Computed values

rhombohedral K2LiAsI6 (R-3) by r2SCAN+rVV10 → main component Vzz of the EFG tensor at K 1.03 ×10²¹ V/m², EFG asymmetry (K) 0.00, magnitude of the K quadrupole coupling constant 1.50 MHz, max. NQR freq. (K) 0.752 MHz, main component Vzz of the EFG tensor at Li 0.01 ×10²¹ V/m², EFG asymmetry (Li) 0.00
monoclinic Nb4P2S21 (C2) by r2SCAN+rVV10 → E_above_hull 0.0 meV atom⁻¹, energy of cohesion 4.32 eV/atom, calculated density 2.95 g/cc
monoclinic Y2Nb3Ge4 (P2_1/c) by r2SCAN → Ge 4p PDOS per atom integrated over occupied states 2.9, Ge 4p-band center vs. EF (occupied states) -2.98 eV
rhombohedral CO2 (R-3m) by LDA → onset of the high-absorption region (α ≥ 10/μm) 7.921 eV, reflectivity at 589 nm 4.595 %, optical constant n at 589 nm 1.546, extinction coefficient κ (λ = 589 nm) 0.000, optical constant n at 193 nm 1.846, extinction coefficient κ (λ = 193 nm) 0.000 [experiment: CO2 (solid, Pa-3): refractive index = 1.41 (at 589 nm)]
tetragonal NbMnAu2 (P4/mmm), neutral hydrogen interstitial, 32-atom host supercell by HSE06 → average DOS within approximately ±0.4 eV of the Fermi level 0.430 states/eV per atom, net spin magnetic moment per cell 0.000 μ_B, largest atomic spin magnetic moment 4.432 μ_B
monoclinic RbCoAsCl6 (C2) by r2SCAN+U+rVV10 → cell volume per atom 29 Å³/atom
orthorhombic Ca4AuSb3 (Pnma) by r2SCAN → calculated bandgap 0.6 eV
tetragonal CrMn2InN (P4/mmm) by r2SCAN → net spin moment 0.0 μB per atom
hexagonal Sr3MnN3 (P6_3/m) by r2SCAN → partial DOS of Sr 4d states at EF per eV and Sr atom 0.15, partial DOS of Mn 3d states at EF per eV and Mn atom 1.25, partial DOS of N 2p states at EF per eV and N atom 0.45
cubic MgO2, gallium-for-magnesium substitution, sublattice concentration 1/16 by DD-PBE0 → calculated widest gap in the density of states around EF 5.266 eV, calculated HOMO-LUMO gap 1.450 eV, net spin magnetic moment per cell 1 μ_B, largest atomic spin magnetic moment 0.065 μ_B [experiment: MgO2 (Pa-3): optical gap = 4.41 eV (nanostructure, UV-Vis absorption)]
tetragonal LaCu2Sb2O4Se2 (I4/mmm) by r2SCAN+rVV10 → stiffness coefficient c11 148 GPa, stiffness coefficient c12 65.3 GPa, stiffness coefficient c13 35.1 GPa, stiffness coefficient c33 91.3 GPa, stiffness coefficient c44 26.1 GPa, stiffness coefficient c66 64.6 GPa
cubic FrKGaAgCl6 (F-43m) by r2SCAN → cell volume per atom 27 Å³/atom